Within DFT-PBEsol, rock-salt barium oxide is found to have an incompressibility of 78 GPa. Measurements on it find a bulk modulus of 72 GPa (powder). Al4P3Sb (R3m) was studied in DFT-PBEsol, where its incompressibility equals 74 GPa. Within DFT-r2SCAN, rhombohedral Mg2Os4IrSi3 (R3m) is found to have an incompressibility of 250 GPa. Within SevenNet-0 (machine-learned potential), rhombohedral Sc2GaAlO6 (R3) is found to have an incompressibility of 178 GPa.